Within PBEsol, P substituting for Si (next to 4 Ge) in Si4Ge3Sn (Pmm2) (under +4.5% of biaxial strain in the (010) plane ({110} on the underlying cubic axes), 12.5% P) is found to have a cell parameter a of 4.187 Å, a cell parameter along the b axis of 7.866 Å, a unit-cell parameter c of 5.907 Å, an average of the 4 shortest interatomic distances from the doping site of 2.506 Å and a lattice volume change on a per-atom basis of -0.041 %. Within r2SCAN+D3(BJ), Bi3AsTe6 (R3m) is found to have a cell parameter a of 4.304 Å, a unit-cell parameter c of 61.84 Å, a density ρ of 7.371 g/cm3 and an average nearest-neighbor distance ⟨dNN⟩ of 3.031 Å. monoclinic Al₂CaSrO₅ (Cm) was studied in PBEsol, where its cell parameter a equals 7.612 Å, its cell parameter along the b axis equals 14.68 Å, its unit-cell parameter c equals 5.320 Å, its density ρ equals 4.070 g/cm3, its average nearest-neighbor distance ⟨dNN⟩ equals 1.946 Å and its conventional unit-cell parameter β equals 134.1 degrees. Within rVV10, α-MnSO₄ is found to have a cell parameter a of 5.349 Å, a cell parameter along the b axis of 8.086 Å and a unit-cell parameter c of 6.779 Å. As measured, MnSO4 (Cmcm) has a = 5.267, b = 8.046, c = 6.848 Å (diffraction, on the paper's own axes). Within r2SCAN, trigonal AlBN₂ (P3m1) is found to have a cell parameter a of 2.857 Å, a unit-cell parameter c of 4.648 Å, a density ρ of 3.325 g/cm3, an average nearest-neighbor distance ⟨dNN⟩ of 1.642 Å, a shortest N–neighbor distance in the first coordination shell of 1.518 Å and a d_max from N to its first coordination shell of 1.883 Å. Within revPBE, orthorhombic CdDyCsSe₃ (Cmcm) is found to have a cell parameter a of 4.352 Å, a cell parameter along the b axis of 16.819 Å and a unit-cell parameter c of 11.338 Å. In the lab, it shows a = 4.242, b = 15.827, c = 11.083 Å (153 K, diffraction, on the paper's own axes). hexagonal W₃N (P6₃22) (at 6 GPa) was studied in r2SCAN, where its cell parameter a equals 5.060 Å, its unit-cell parameter c equals 4.715 Å, its density ρ equals 17.97 g/cm3, its average nearest-neighbor distance ⟨dNN⟩ equals 2.087 Å, its shortest N–neighbor distance in the first coordination shell equals 2.087 Å and its d_max from N to its first coordination shell equals 2.087 Å. Within HSE06, monoclinic YCd₄O₁₀B₃ (Cm) is found to have a cell parameter a of 7.929 Å, a cell parameter along the b axis of 15.769 Å, a unit-cell parameter c of 3.494 Å and a β angle of 100.18 degrees. Ni substituting for Cu in Ti2CoCu (Fm-3m) (1 in 8) was studied in r2SCAN, where its cell parameter a equals 5.994 Å, its average of the 8 shortest interatomic distances from the doping site equals 2.578 Å and its lattice volume change on a per-atom basis equals -0.405 %. Within PBEsol, hexagonal AuCeGe (P6₃mc) (-1.6% biaxial strain in the (11-20) plane) is found to have a cell parameter a of 4.364 Å, a unit-cell parameter c of 7.656 Å, a density ρ of 10.62 g/cm3, an average nearest-neighbor distance ⟨dNN⟩ of 2.715 Å, a shortest Au–neighbor distance in the first coordination shell of 2.545 Å and a d_max from Au to its first coordination shell of 2.571 Å. Experiment gives unstrained AuCeGe (NdPdSb type, P63mc) a = 4.457, c = 7.91 Å. tetragonal Pd₂PtSc (P4/mmm) (at 5 GPa) was studied in r2SCAN, where its cell parameter a equals 3.950 Å, its unit-cell parameter c equals 3.920 Å, its density ρ equals 12.29 g/cm3, its average nearest-neighbor distance ⟨dNN⟩ equals 2.782 Å, its shortest Sc–neighbor distance in the first coordination shell equals 2.782 Å and its d_max from Sc to its first coordination shell equals 2.793 Å. Within r2SCAN, Sr6ZnAl (Cmmm) is found to have a cell parameter a of 8.056 Å, a cell parameter along the b axis of 20.84 Å, a unit-cell parameter c of 4.058 Å, a density ρ of 3.013 g/cm3 and an average nearest-neighbor distance ⟨dNN⟩ of 3.563 Å. L11 AgPd was studied in r2SCAN, where its cell parameter a equals 4.502 Å, its unit-cell parameter c equals 5.518 Å, its density ρ equals 11.02 g/cm3, its average nearest-neighbor distance ⟨dNN⟩ equals 2.757 Å and its average distance d_avg from Ag to the 8 nearest atoms equals 2.757 Å. monoclinic In₂SeS (P2/m) was studied in PBEsol, where its cell parameter a equals 4.410 Å, its cell parameter along the b axis equals 4.028 Å, its unit-cell parameter c equals 10.87 Å, its density ρ equals 5.859 g/cm3, its average nearest-neighbor distance ⟨dNN⟩ equals 2.566 Å and its conventional unit-cell parameter β equals 90.68 degrees. Within r2SCAN, Ga7N2As3Sb2 (R3m) (at 2 GPa) is found to have a cell parameter a of 3.842 Å, a unit-cell parameter c of 67.20 Å, a density ρ of 5.707 g/cm3, an average nearest-neighbor distance ⟨dNN⟩ of 2.262 Å, a shortest N–neighbor distance in the first coordination shell of 1.926 Å and a d_max from N to its first coordination shell of 1.940 Å. monoclinic Al₇InN₅AsP₂ (Pm) was studied in r2SCAN, where its cell parameter a equals 6.002 Å, its cell parameter along the b axis equals 3.453 Å, its unit-cell parameter c equals 11.20 Å, its density ρ equals 3.653 g/cm3, its average nearest-neighbor distance ⟨dNN⟩ equals 2.016 Å and its conventional unit-cell parameter β equals 90.32 degrees.